Calculated properties

We ran r²SCAN on orthorhombic scandium manganese ruthenium germanide Sc3Mn2RuGe3 (#38) and found that its cell volume per atom is 17.0 A^3/atom.

We ran GGA-PBEsol on trigonal zirconium carbide Zr2C (#162) (remark: doubtful) and found that its room-temperature resistivity is 180.7 μΩ-cm.

When triclinic barium gadolinium gallium sulfide Ba2GdGaS5 (#2) is calculated with r2SCAN+rVV10, the average Bader charge of Ba is 1.51 e, the average Bader charge of Gd is 1.92 e, the average Bader charge of Ga is 1.24 e and the average Bader charge of S is -1.24 e.

We ran the RPA on formation and cohesion (on r2SCAN's orbitals) on Ca2Ta5O9 (P4/mmm) and found that its cohesive energy in the random-phase approximation is 6.77 eV/atom and its RPA formation energy is -2.67 eV/atom.

When hexagonal Hf-Ni-Cu-Al compound HfNiCuAl (#186) is calculated with r²SCAN, the lightness in the CIE L*a*b* color space is 73, the CIELAB a* (+ red, − green) is -1, the b* (CIELAB color) is -3 and the C* value in CIELAB color space is 3.

When trigonal potassium plutonium chloride KPu2Cl6 (#162) is calculated with r2SCAN+U, the convex hull distance ΔE_hull is 24 meV atom⁻¹ and the mass density is 4.03 g/cm³.

We ran HSE06 on the (N(O)–As(Ge)) defect complex in tetragonal GeO2 (remark: As_Ge–N_O(+6) may not be converged; As_Ge–N_O(+4) has rearranged away from the named sites; As_Ge–N_O(+4) may not be converged; the host may rearrange around As_Ge–N_O(+6)) and found that its (6+/4+) defect level above the top of the valence band is 0.08 eV and its (6+/4+) defect level below the bottom of the conduction band is 3.66 eV.

When BaReH9 (P63/mmc) is measured, the highest zone-centre phonon is 1991 cm⁻¹ (powder, Raman spectroscopy). When orthorhombic barium rhenium hydride BaReH9 (#63) is calculated with r²SCAN (remark: without LO-TO splitting), the top zone-centre optical mode is 2136 cm⁻¹.